First-principles data

Within HSE06, orthorhombic Ca4BiSbS (space group Cmcm) is found to have a theoretical lowest direct bandgap of 1.50 eV, a theoretical E_gap with SO coupling of 1.04 eV and a theoretical minimum direct band gap with spin-orbit coupling of 1.17 eV.
Measurements on IrSb2 (P21/c) find a band gap of 0.98 eV (polycrystal, from high-temperature transport measurements). Within GW (G0W0 from r²SCAN), IrSb2 (space group P21/c) is found to have a theoretical lowest direct bandgap of 1.04 eV, a VBM quasiparticle weight Z of 0.78, a spectral weight of the quasiparticle peak at the CBM of 0.77, a theoretical E_gap with SO coupling of 0.85 eV and a theoretical minimum direct band gap with spin-orbit coupling of 1.05 eV.
Within r2SCAN, monoclinic SrCu4O3 (space group C2/m) is found to have a theoretical lowest direct bandgap of 1.67 eV.
KTl2PaBr8 (space group P2/m) was studied in HSE06, where its theoretical lowest direct bandgap equals 2.08 eV, its theoretical E_gap with SO coupling equals 1.89 eV and its theoretical minimum direct band gap with spin-orbit coupling equals 1.92 eV.
Within HSE06, tetragonal Ba4NiSe3 (space group I4/mmm) is found to have a theoretical lowest direct bandgap of 1.74 eV and a theoretical E_gap with SO coupling of 1.70 eV.
monoclinic LiUI4 (space group C2/m) was studied in HSE06, where its theoretical lowest direct bandgap equals 2.06 eV.
Experimentally, Gd4GaSbS9 (Aea2) has a band gap of 2.41 eV (orthorhombic). Gd4GaSbS9 (space group Aea2) was studied in PBEsol, where its theoretical lowest direct bandgap equals 1.67 eV.
Within r2SCAN, GaNb3N6 (space group P1) (no spin) is found to have a theoretical lowest direct bandgap of 1.42 eV.
Experimentally, Cu2ZnSiSe4 (orthorhombic, wurtzite-derived, Pmn21) has a band gap of 2.2 eV. Experimentally, Cu2ZnSiSe4 (wurtz-stannite, Pmn21) has a smallest direct gap of 2.35 eV (300 K). Within HSE06, Cu2ZnSiSe4 (space group I-4) is found to have a theoretical lowest direct bandgap of 1.98 eV and a theoretical E_gap with SO coupling of 1.91 eV.
rhombohedral K3Ag3Sb2 (space group R-3m) was studied in HSE06, where its theoretical lowest direct bandgap equals 1.66 eV, its theoretical E_gap with SO coupling equals 1.51 eV and its theoretical minimum direct band gap with spin-orbit coupling equals 1.51 eV.
Within HSE06, orthorhombic Cu2SnS3 (dicopper tin trisulfide) (space group Cmc21) is found to have a theoretical lowest direct bandgap of 0.70 eV, a theoretical E_gap with SO coupling of 0.70 eV and a theoretical minimum direct band gap with spin-orbit coupling of 0.70 eV.
LiCoBr2F (space group Amm2) was studied in r²SCAN+U, where its theoretical lowest direct bandgap equals 2.12 eV.
Within HSE06, monoclinic NaLi2BO3 (space group P21/c) is found to have a theoretical lowest direct bandgap of 5.93 eV and a theoretical E_gap with SO coupling of 5.90 eV.
BaSrMgSbAs (space group Cmc21) was studied in r²SCAN+rVV10, where its theoretical lowest direct bandgap equals 1.06 eV and its theoretical E_gap with SO coupling equals 0.98 eV.
Within HSE06, YO(OH) (space group I4/m) is found to have a theoretical lowest direct bandgap of 4.68 eV.
Within r²SCANh, tetragonal Pb2ZrTiO6 (PZT 50/50) (space group I4mm) is found to have a theoretical lowest direct bandgap of 3.86 eV, a theoretical E_gap with SO coupling of 3.14 eV, a ρ_calc of 8.00 g/cm^3 and an E_compound − E_competing phases of 35 meV atom⁻¹.
Within HSE06, trigonal NiV2Se4 (space group P-3m1) is found to have a theoretical lowest direct bandgap of 1.36 eV.
Within HSE06, phenacite-type dilithium molybdate is found to have a theoretical lowest direct bandgap of 5.99 eV and a theoretical E_gap with SO coupling of 5.94 eV.
monoclinic BaMgB2O5 (space group C2) was studied in r2SCAN, where its theoretical lowest direct bandgap equals 5.37 eV.
orthorhombic Zn3O2(CO3) (space group Pbam) was studied in r²SCAN+rVV10, where its theoretical lowest direct bandgap equals 2.38 eV.
rhombohedral KCrS2 (potassium chromium disulfide) (space group R-3m) was studied in HSE06, where its theoretical lowest direct bandgap equals 2.88 eV.
rhombohedral CaTcF6 (space group R-3) was studied in r2SCAN, where its theoretical lowest direct bandgap equals 2.90 eV.
Within HSE06, cubic CaPbF6 (calcium hexafluoroplumbate) (space group Fm-3m) is found to have a theoretical lowest direct bandgap of 5.99 eV.
Within HSE06, Ba2GdTaO6 (space group I4/m) is found to have a theoretical lowest direct bandgap of 5.04 eV.
Ba2BiScO6 (space group Fm-3m) was studied in HSE06, where its theoretical lowest direct bandgap equals 3.48 eV, its theoretical E_gap with SO coupling equals 3.50 eV and its theoretical minimum direct band gap with spin-orbit coupling equals 3.52 eV.
Within r²SCAN+U, monoclinic CuNi(SO4)2 (space group P21/c) is found to have a theoretical lowest direct bandgap of 2.22 eV.
monoclinic K3AgPb2O6 (space group C2/m) was studied in HSE06, where its theoretical lowest direct bandgap equals 1.42 eV, its theoretical E_gap with SO coupling equals 1.28 eV and its theoretical minimum direct band gap with spin-orbit coupling equals 1.42 eV.
monoclinic RbPb2YCl8 (space group P2/m) was studied in HSE06, where its theoretical lowest direct bandgap equals 4.38 eV, its theoretical E_gap with SO coupling equals 3.82 eV and its theoretical minimum direct band gap with spin-orbit coupling equals 3.82 eV.
orthorhombic ordered Cs0.5Rb1.5Se (space group Pmc21) was studied in HSE06, where its theoretical lowest direct bandgap equals 2.82 eV and its theoretical E_gap with SO coupling equals 2.77 eV.
triclinic NaBiGe2Cl8 (space group P-1) was studied in r²SCAN+rVV10, where its theoretical lowest direct bandgap equals 3.19 eV and its theoretical E_gap with SO coupling equals 2.12 eV.
Within HSE06, trigonal WB2S4 (space group P-3m1) is found to have a theoretical lowest direct bandgap of 2.64 eV.
monoclinic La2N2Se (space group C2/c) was studied in HSE06, where its theoretical lowest direct bandgap equals 1.39 eV and its theoretical E_gap with SO coupling equals 1.28 eV.